DFT results

Compound & Symmetry & System & Method & VBM depth below vacuum [eV] & lab value \\
\hline
(101) tetragonal yttrium oxyfluoride surface & P4/nmm & - & r2SCAN & 6.28 & - \\
diamond cubic Si & Fd-3m & (001) surface, 16.3 Å film, hydrogen-capped & HSE06@PBE & 5.20 & - \\
hexagonal cadmium sulfide (CdS) & P6$_{3}$mc & (10$\bar{1}$0) slab, slab thickness = 10.9 Å & HSE06 & 6.35 & CdS (phase not stated): surface ionisation energy 7.26 eV (photothreshold) \\
tin dioxide (SnO$_{2}$) & - & 2D sheet & PBE+D3(BJ) & 8.36 & - \\
gallium(II) sulfide (GaS) & - & 2D sheet, double layer, 180° relative rotation, S facing a hollow of the other layer & LDA & 6.10 & - \\
2H β-gallium selenide & - & 2D sheet, 2 monolayers & r2SCAN+D3(BJ) & 5.73 & GaSe (P-6m2): surface ionisation energy 5.4 eV (ultraviolet photoemission in ultrahigh vacuum) \\
corundum-type In2O3 & R-3c & (0001) surface, 9.7 Å film & PBE & 6.57 & In2O3 (Ia-3): surface ionisation energy 8.15 eV \\
monoclinic SnPtS$_{2}$Se$_{2}$ & P2/m & 2D sheet, 2 monolayers & HSE06@PBE & 6.11 & - \\